Computed values

Within r2SCAN meta-GGA, cubic Cu4 Mn3 O12 Y1 (space group Im-3, cubic) is found to have a maximum magnetic moment on an individual atom of 3.22 μB, a magnetisation μ0M of 0.00 T and a magnetic energy difference ΔE = E_other − EFM (lowest-energy other order) of -94 meV per magnetic atom. cubic Al2 Nb1 Pt1 (space group Fm-3m, cubic) was studied in DFT (PBE), where its maximum magnetic moment on an individual atom equals 0.85 μB, its magnetisation μ0M equals 0.26 T, its unsigned degree of spin polarisation at EF equals 42 % and its magnetic energy difference ΔE = E_other − EFM (lowest-energy other order) equals 3 meV per magnetic atom. hexagonal Cl1 Co1 (space group P63/mmc, hexagonal) was studied in r²SCAN+rVV10, where its maximum magnetic moment on an individual atom equals 1.86 μB, its magnetisation μ0M equals 0.00 T and its magnetic energy difference ΔE = E_other − EFM (lowest-energy other order) equals -15 meV per magnetic atom. monoclinic Fe1 Ge1 Yb1 (space group C2/m, monoclinic) was studied in r2SCAN meta-GGA, where its maximum magnetic moment on an individual atom equals 2.77 μB, its magnetisation μ0M equals 0.00 T, its unsigned degree of spin polarisation at EF equals 0.0 % and its magnetic energy difference ΔE = E_other − EFM (lowest-energy other order) equals -14 meV per magnetic atom. Within r²SCAN+rVV10, hexagonal Co2 Se1 Te1 (space group P-6m2, hexagonal) (remark: the magnetic order is undecided) is found to have a maximum magnetic moment on an individual atom of 1.63 μB, a magnetisation μ0M of 0.00 T, an unsigned degree of spin polarisation at EF of 0.0 % and a magnetic energy difference ΔE = E_other − EFM (lowest-energy other order) of 0.0 meV per magnetic atom. Within r²SCAN+U+rVV10, orthorhombic Cl2 V1 (space group Pbcm, orthorhombic) is found to have a maximum magnetic moment on an individual atom of 2.37 μB, a magnetisation μ0M of 0.00 T and a magnetic energy difference ΔE = E_other − EFM (lowest-energy other order) of -123 meV per magnetic atom. Within r2SCAN meta-GGA, rhombohedral Mn2 Na1 O6 Pr1 (space group R32, rhombohedral) (remark: 4f moments left out) is found to have a maximum magnetic moment on an individual atom of 2.39 μB, a magnetisation μ0M of 0.00 T and a magnetic energy difference ΔE = E_other − EFM (lowest-energy other order) of -63 meV per magnetic atom. Within r2SCAN meta-GGA, orthorhombic Co4 Mg1 Y3 (space group Pmm2, orthorhombic) is found to have a maximum magnetic moment on an individual atom of 1.88 μB, a magnetisation μ0M of 0.44 T, an unsigned degree of spin polarisation at EF of 12 % and a magnetic energy difference ΔE = E_other − EFM (lowest-energy other order) of 14 meV per magnetic atom. monoclinic Cr1 Ge1 H1 O4 (space group Pm, monoclinic) was studied in r²SCAN+U, where its maximum magnetic moment on an individual atom equals 2.39 μB, its magnetisation μ0M equals 0.00 T and its magnetic energy difference ΔE = E_other − EFM (lowest-energy other order) equals -38 meV per magnetic atom. tetragonal Ag1 Cs2 F6 (space group I4/mmm, tetragonal) was studied in r²SCANh, where its maximum magnetic moment on an individual atom equals 0.39 μB, its magnetisation μ0M equals 0.00 T and its magnetic energy difference ΔE = E_other − EFM (lowest-energy other order) equals 0.0 meV per magnetic atom. rhombohedral Gd1 Rb1 S2 (space group R-3m, rhombohedral) was studied in r²SCAN+rVV10, where its maximum magnetic moment on an individual atom equals 6.97 μB, its magnetisation μ0M equals 0.00 T and its magnetic energy difference ΔE = E_other − EFM (lowest-energy other order) equals -2 meV per magnetic atom. Within r²SCAN+rVV10, orthorhombic Cr1 I1 Mn1 Te2 (space group Pnma, orthorhombic) is found to have a maximum magnetic moment on an individual atom of 4.45 μB, a magnetisation μ0M of 0.67 T and a magnetic energy difference ΔE = E_other − EFM (lowest-energy other order) of 31 meV per magnetic atom. Within r2SCAN meta-GGA, cubic Tl1 Y2 Zn1 (space group Fm-3m, cubic) (remark: the magnetic order is undecided) is found to have a maximum magnetic moment on an individual atom of 0.08 μB, a magnetisation μ0M of 0.04 T, an unsigned degree of spin polarisation at EF of 1 % and a magnetic energy difference ΔE = E_other − EFM (lowest-energy other order) of 1 meV per magnetic atom. orthorhombic As1 Li1 Mn1 (space group Fddd, orthorhombic) was studied in r2SCAN meta-GGA, where its maximum magnetic moment on an individual atom equals 4.05 μB, its magnetisation μ0M equals 0.00 T and its magnetic energy difference ΔE = E_other − EFM (lowest-energy other order) equals -362.2 meV per magnetic atom. As measured, As1 Li1 Mn1 (P4/nmm) has an ordered moment of 3.72 μB (for Mn, at 1.6 K, by neutron diffraction, on a powder). rhombohedral Al3 Fe1 Mg2 S8 (space group R3m, rhombohedral) was studied in r2SCAN meta-GGA, where its maximum magnetic moment on an individual atom equals 3.63 μB, its magnetisation μ0M equals 0.00 T and its magnetic energy difference ΔE = E_other − EFM (lowest-energy other order) equals -92 meV per magnetic atom. orthorhombic Co2 Hg1 O4 (space group Pmma, orthorhombic) was studied in DFT (PBE), where its maximum magnetic moment on an individual atom equals 0.37 μB, its magnetisation μ0M equals 0.00 T, its unsigned degree of spin polarisation at EF equals 0.0 % and its magnetic energy difference ΔE = E_other − EFM (lowest-energy other order) equals -5 meV per magnetic atom. Within r2SCAN meta-GGA, tetragonal C1 Cr2 N3 Ti2 (space group P4/mmm, tetragonal) is found to have a maximum magnetic moment on an individual atom of 2.28 μB, a magnetisation μ0M of 0.02 T, an unsigned degree of spin polarisation at EF of 7 % and a magnetic energy difference ΔE = E_other − EFM (lowest-energy other order) of -28.7 meV per magnetic atom. Np3Ir3Ga8 (space group Imm2) was studied in r2SCAN meta-GGA, where its maximum magnetic moment on an individual atom equals 3.61 μB, its magnetisation μ0M equals 0.00 T and its unsigned degree of spin polarisation at EF equals 0.0 %. Cr2Te2BrCl (space group Pmm2) was studied in r²SCAN+rVV10 (remark: the magnetic order is undecided), where its maximum magnetic moment on an individual atom equals 3.04 μB, its magnetisation μ0M equals 0.47 T, its unsigned degree of spin polarisation at EF equals 67 % and its magnetic energy difference ΔE = E_other − EFM (lowest-energy other order) equals 1 meV per magnetic atom. Within r²SCAN+rVV10, monoclinic V(OH)Cl·2H2O (space group Cm, monoclinic) is found to have a maximum magnetic moment on an individual atom of 2.19 μB, a magnetisation μ0M of 0.00 T and a magnetic energy difference ΔE = E_other − EFM (lowest-energy other order) of -27.8 meV per magnetic atom. tetragonal Al2 Mn1 Ni1 (space group P4/mmm, tetragonal) was studied in r2SCAN meta-GGA, where its maximum magnetic moment on an individual atom equals 3.00 μB, its magnetisation μ0M equals 0.65 T, its unsigned degree of spin polarisation at EF equals 7 % and its magnetic energy difference ΔE = E_other − EFM (lowest-energy other order) equals 12 meV per magnetic atom. Experiment gives Ni0.5Mn0.5Al (alloy, Pm-3m) a saturation moment per atom of 0.385 μB (4 K, vibrating sample magnetometry). Within HSE06 hybrid DFT, monoclinic As1 Co1 O5 V1 (space group C2/c, monoclinic) is found to have a maximum magnetic moment on an individual atom of 2.65 μB, a magnetisation μ0M of 0.62 T and a magnetic energy difference ΔE = E_other − EFM (lowest-energy other order) of 4 meV per magnetic atom. KCr2F5 (space group P4/mmm) was studied in DFT (PBE), where its maximum magnetic moment on an individual atom equals 2.68 μB, its magnetisation μ0M equals 0.00 T and its magnetic energy difference ΔE = E_other − EFM (lowest-energy other order) equals -247 meV per magnetic atom. Within r²SCAN+U, K5Co2F12 (space group C2/m) (remark: the magnetic order is undecided) is found to have a maximum magnetic moment on an individual atom of 3.16 μB, a magnetisation μ0M of 0.11 T and a magnetic energy difference ΔE = E_other − EFM (lowest-energy other order) of -2 meV per magnetic atom. Within r²SCAN+U, monoclinic Fe1 Mg1 Na2 O4 (space group P2/c, monoclinic) is found to have a maximum magnetic moment on an individual atom of 3.36 μB, a magnetisation μ0M of 0.00 T and a magnetic energy difference ΔE = E_other − EFM (lowest-energy other order) of -21 meV per magnetic atom. Within r²SCAN+U, orthorhombic Au1 Cs1 Fe2 O5 (space group Cmme, orthorhombic) is found to have a maximum magnetic moment on an individual atom of 3.61 μB, a magnetisation μ0M of 0.00 T and a magnetic energy difference ΔE = E_other − EFM (lowest-energy other order) of -326 meV per magnetic atom. tetragonal Ba1 Se2 Zr1 (space group P4/mmm, tetragonal) was studied in r2SCAN meta-GGA, where its maximum magnetic moment on an individual atom equals 1.08 μB, its magnetisation μ0M equals 0.00 T, its unsigned degree of spin polarisation at EF equals 0.0 % and its magnetic energy difference ΔE = E_other − EFM (lowest-energy other order) equals -105 meV per magnetic atom. Within r²SCAN+U, rhombohedral Ba2 Mn1 O9 Sr1 Tc2 (space group R-3m, rhombohedral) is found to have a maximum magnetic moment on an individual atom of 2.48 μB, a magnetisation μ0M of 0.00 T and a magnetic energy difference ΔE = E_other − EFM (lowest-energy other order) of -369 meV per magnetic atom. Mn2Ni4AlSb (space group P4/mmm) was studied in r2SCAN meta-GGA, where its maximum magnetic moment on an individual atom equals 3.86 μB, its magnetisation μ0M equals 0.99 T, its unsigned degree of spin polarisation at EF equals 26 % and its magnetic energy difference ΔE = E_other − EFM (lowest-energy other order) equals 84 meV per magnetic atom. Within r2SCAN meta-GGA, RbCr5Te2Se6 (space group C2/m) is found to have a maximum magnetic moment on an individual atom of 2.96 μB, a magnetisation μ0M of 0.52 T and a magnetic energy difference ΔE = E_other − EFM (lowest-energy other order) of 8 meV per magnetic atom. double perovskite Sr2CuWO6 was studied in HSE06 hybrid DFT, where its maximum magnetic moment on an individual atom equals 0.77 μB and its magnetisation μ0M equals 0.00 T. Measurements on it find an ordered moment of 0.57 μB (for Cu, 3 K, high-flux neutron powder diffraction). Within r2SCAN meta-GGA, trigonal Ta2 Ti1 (space group P-3m1, trigonal) (remark: the magnetic order is undecided) is found to have a maximum magnetic moment on an individual atom of 0.41 μB, a magnetisation μ0M of 0.00 T, an unsigned degree of spin polarisation at EF of 0.0 % and a magnetic energy difference ΔE = E_other − EFM (lowest-energy other order) of -3.9 meV per magnetic atom.